Task: give the experimental result for GdAl2 (Fd-3m, Z = 8, powder).
Answer: conventional cell volume 493 Å³, or 20.54 Å³ per atom